Simulation summary

At the DFT-HSE06 level, hexagonal Rb<sub>3</sub>BSe<sub>3</sub> [P6<sub>3</sub>/m, hexagonal] shows a calculated least direct gap of 2.74 eV, a density of 3.13 g/cm³ and an energy above competing phases of 43 meV/atom.

According to DFT-HSE06, monoclinic WBaF<sub>5</sub> [C2/c, monoclinic] has a calculated least direct gap of 3.10 eV.

At the r2SCAN+U level, monoclinic NpLiBr<sub>5</sub> [C2/c, monoclinic] shows a calculated least direct gap of 1.94 eV and a calculated band gap with spin-orbit coupling of 1.79 eV.

At the DFT-HSE06 level, monoclinic CdCu<sub>2</sub>SiTe<sub>2</sub>Se<sub>2</sub> [C2, monoclinic] shows a calculated least direct gap of 1.32 eV.

According to DFT-HSE06, tetragonal Sn<sub>2</sub>TlBr<sub>5</sub> [I4/mcm, tetragonal] has a calculated least direct gap of 3.20 eV, a calculated band gap with spin-orbit coupling of 2.92 eV and a calculated least direct gap with spin-orbit coupling of 3.12 eV.

In the lab, BaZrS3 (Pnma) shows a band gap of 1.88 eV (powder, diffuse reflectance). According to HISS, perovskite barium zirconium sulfide [Pnma, orthorhombic] (r2SCAN+rVV10 optimized structure) has a calculated least direct gap of 2.24 eV.

At the r2SCAN+rVV10 level, monoclinic MnTlSbTe<sub>3</sub> [P2<sub>1</sub>/m, monoclinic] shows a calculated least direct gap of 1.01 eV and a calculated band gap with spin-orbit coupling of 0.80 eV.

At the DFT-HSE06 level, monoclinic Fe<sub>2</sub>MnSe<sub>4</sub> [C2/m, monoclinic] shows a calculated least direct gap of 0.65 eV.

According to DFT-HSE06, monoclinic CdHgRb<sub>2</sub>Br<sub>6</sub> [C2/m, monoclinic] has a calculated least direct gap of 1.86 eV, a calculated band gap with spin-orbit coupling of 1.72 eV and a calculated least direct gap with spin-orbit coupling of 1.82 eV.

According to DFT-HSE06, triclinic SnPaLi<sub>2</sub>Cl<sub>8</sub> [P-1, triclinic] has a calculated least direct gap of 3.30 eV.

According to DFT-HSE06, tetragonal Bi<sub>2</sub>Ba<sub>5</sub>OSe [P4/mmm, tetragonal] has a calculated least direct gap of 1.01 eV, a calculated band gap with spin-orbit coupling of 0.44 eV and a calculated least direct gap with spin-orbit coupling of 0.44 eV.

According to DFT-HSE06, orthorhombic NpPbNa<sub>2</sub>F<sub>8</sub> [Pmmm, orthorhombic] has a calculated least direct gap of 3.25 eV.

At the r2SCAN+rVV10 level, monoclinic NpMnTlSe<sub>3</sub> [P2<sub>1</sub>/m, monoclinic] shows a calculated least direct gap of 1.11 eV and a calculated band gap with spin-orbit coupling of 0.61 eV.

According to GW (G0W0 from r2SCAN), monoclinic Be<sub>2</sub>Sr<sub>3</sub>O<sub>5</sub> [P2<sub>1</sub>/c, monoclinic] has a calculated least direct gap of 6.54 eV, a quasiparticle weight at valence top of 0.78, a quasiparticle weight at conduction bottom of 0.86, a calculated band gap with spin-orbit coupling of 6.45 eV and a calculated least direct gap with spin-orbit coupling of 6.53 eV.

According to DFT-HSE06, trigonal NbAgTeO<sub>6</sub> [P-31c, trigonal] has a calculated least direct gap of 2.18 eV, a calculated band gap with spin-orbit coupling of 1.99 eV and a calculated least direct gap with spin-orbit coupling of 2.14 eV.

According to DFT-HSE06, orthorhombic MoYO<sub>3</sub> [Pnma, orthorhombic] has a calculated least direct gap of 2.86 eV.

At the r2SCAN+rVV10 level, trigonal In<sub>2</sub>Bi<sub>4</sub>S<sub>9</sub> [P-3c1, trigonal] shows a calculated least direct gap of 0.95 eV and a calculated band gap with spin-orbit coupling of 0.61 eV.

According to r2SCAN+U, triclinic Mn<sub>6</sub>MgSr<sub>8</sub>O<sub>20</sub> [P1, triclinic] has a calculated least direct gap of 1.70 eV.

According to DFT-HSE06, rhombohedral FePaH<sub>6</sub> [R-3m, rhombohedral] has a calculated least direct gap of 2.40 eV.

Measurements on Sn2SiS4 (P21/c) find a band gap of 2.0 eV (monoclinic). At the DFT-HSE06 level, monoclinic Sn<sub>2</sub>SiS<sub>4</sub> [P2<sub>1</sub>/c, monoclinic] shows a calculated least direct gap of 2.57 eV, a calculated band gap with spin-orbit coupling of 2.48 eV and a calculated least direct gap with spin-orbit coupling of 2.55 eV.

At the r2SCAN+rVV10 level, monoclinic MgHSe [C2/m, monoclinic] shows a calculated least direct gap of 3.80 eV.

At the DFT-HSE06 level, monoclinic WK<sub>3</sub>Br<sub>2</sub>Cl<sub>6</sub> [C2/m, monoclinic] shows a calculated least direct gap of 1.34 eV.

According to DFT-HSE06, monoclinic ThTl<sub>2</sub>Cl<sub>6</sub> [P2<sub>1</sub>/c, monoclinic] has a calculated least direct gap of 5.27 eV, a calculated band gap with spin-orbit coupling of 4.90 eV and a calculated least direct gap with spin-orbit coupling of 4.96 eV.

According to DFT-HSE06, tetragonal ZnHgMg<sub>2</sub>Se<sub>4</sub> [I-42m, tetragonal] has a calculated least direct gap of 2.13 eV.

According to DFT-HSE06, triclinic C<sub>15</sub>H<sub>22</sub>AlNO [P-1, triclinic] has a calculated least direct gap of 4.11 eV and a calculated band gap with spin-orbit coupling of 4.08 eV.

According to DFT-HSE06, monoclinic Ti<sub>4</sub>OS<sub>8</sub>Cl<sub>6</sub> [C2/c, monoclinic] has a calculated least direct gap of 2.73 eV and a calculated band gap with spin-orbit coupling of 2.68 eV.

According to DFT-HSE06, monoclinic GaGdGe<sub>2</sub>O<sub>7</sub> [P2<sub>1</sub>/c, monoclinic] has a calculated least direct gap of 5.10 eV.

At the DFT-HSE06 level, monoclinic Sn<sub>2</sub>PaNa<sub>3</sub>Te<sub>6</sub> [C2/m, monoclinic] shows a calculated least direct gap of 1.48 eV, a calculated band gap with spin-orbit coupling of 1.24 eV and a calculated least direct gap with spin-orbit coupling of 1.30 eV.

According to DFT-HSE06, triclinic VKBr<sub>4</sub> [P-1, triclinic] has a calculated least direct gap of 2.46 eV.

At the r2SCAN+rVV10 level, trigonal InSrKBr<sub>6</sub> [P-31c, trigonal] shows a calculated least direct gap of 3.33 eV.

According to GW (G0W0 from r2SCAN), monoclinic Sn<sub>4</sub>Sr<sub>4</sub>O<sub>11</sub> [Pm, monoclinic] has a calculated least direct gap of 1.67 eV, a quasiparticle weight at valence top of 0.77, a quasiparticle weight at conduction bottom of 0.79, a calculated band gap with spin-orbit coupling of 1.02 eV and a calculated least direct gap with spin-orbit coupling of 1.67 eV.

At the DFT-HSE06 level, orthorhombic MgCa<sub>3</sub>O<sub>4</sub> [Cmmm, orthorhombic] shows a calculated least direct gap of 5.67 eV.